According to r2SCAN meta-GGA, delta′-NbN [P63/mmc] has an electron-phonon coupling parameter λep of 0.18, a share of the total EPC constant due to the three lowest-frequency phonon branches of 35 %, a SC transition temperature (Tc) of 0.00 K, a superconducting Tc from anisotropic theory of 0.00 K, a phonon-enhanced Sommerfeld coefficient of 0.96 mJ/(K² mol of formula units) and a sum of the spin-up and spin-down DOS at the Fermi energy of 0.17 per eV per atom. Measurements on NbN (phase not stated) find an electron–phonon coupling constant of 0.95 (femtosecond pump-probe reflectivity), a superconducting temperature of 15.7 K and a Sommerfeld coefficient of 2.6 mJ/(mol K²) (low-temperature specific heat).

At the r2SCAN meta-GGA level, NaAlSi [P4/nmm] shows an electron-phonon coupling parameter λep of 0.31, a share of the total EPC constant due to the three lowest-frequency phonon branches of 14 %, a SC transition temperature (Tc) of 0.00 K, a superconducting Tc from anisotropic theory of 0.00 K, a phonon-enhanced Sommerfeld coefficient of 1.3 mJ/(K² mol of formula units) and a sum of the spin-up and spin-down DOS at the Fermi energy of 0.14 per eV per atom. When it is measured, the superconducting temperature is 6.9 K (single crystal, magnetization) and the Sommerfeld coefficient is 2.169 mJ/(mol K²) (from 2.2 to 7 K, from the heat capacity, on a single crystal).

According to PBEsol + SOC, Ta2AlC MAX phase has an electron-phonon coupling parameter λep of 0.33, a share of the total EPC constant due to the three lowest-frequency phonon branches of 23 %, a SC transition temperature (Tc) of 0.00 K, a superconducting Tc from anisotropic theory of 0.00 K, a phonon-enhanced Sommerfeld coefficient of 4.8 mJ/(K² mol of formula units) and a sum of the spin-up and spin-down DOS at the Fermi energy of 0.38 per eV per atom. When Ta2AlC (P63/mmc) is measured, the Sommerfeld coefficient is 7.08 mJ/(mol K²) (211 MAX phase, low-temperature heat capacity).

According to r2SCAN meta-GGA, D03 LaMg3 has an electron-phonon coupling parameter λep of 0.29, a share of the total EPC constant due to the three lowest-frequency phonon branches of 54 %, a SC transition temperature (Tc) of 0.00 K, a superconducting Tc from anisotropic theory of 0.00 K, a phonon-enhanced Sommerfeld coefficient of 5.7 mJ/(K² mol of formula units) and a sum of the spin-up and spin-down DOS at the Fermi energy of 0.47 per eV per atom. When it is measured, the Sommerfeld coefficient is 3.7 mJ/(mol K²) (specific heat).